DFT results

Formula	Space group	System	lab value	Functional	Result
NbMoS₄	C2/m, No. 12	two-dimensional crystal, 1 layer	-	PBE+D3(BJ)	cleavage energy Ecl 0.6 J m-2
RhCuAl₂	Fm-3m, No. 225	-	-	DFT-PBEsol	density of electronic states g(E) within roughly 0.2 eV on either side of the Fermi level 0.351 states/eV per atom; average vF 8.470 10⁵ m/s; shear modulus (VRH average) 55.27 GPa; isotropic Young's modulus in the Voigt–Reuss–Hill (VRH) scheme 149.6 GPa; c11 197.5 GPa; c12 156.6 GPa
Pb2BrCl3	R3m	-	-	DFT (r2SCAN)	theoretical smallest direct band-gap energy Eg,dir 3.85 eV
cubic SrF₂	-	-	shear modulus 34.6 GPa (fluorite, 300 K, Hill average of single-crystal constants, ultrasonic pulse), Young's modulus 85 GPa (single crystal), C11 124 GPa (cubic, single crystal, 298 K), C12 43 GPa (single crystal), C44 31.9 GPa (298 K, ultrasonic pulse superposition), Poisson's ratio 0.29 (cubic, 293 K, polycrystal average from single-crystal data)	PET-OMAD-S (machine-learned potential)	shear modulus (VRH average) 35.48 GPa; isotropic Young's modulus in the Voigt–Reuss–Hill (VRH) scheme 91.76 GPa; c11 127.7 GPa; c12 47.17 GPa; c44 32.60 GPa; ν (Hill average) 0.293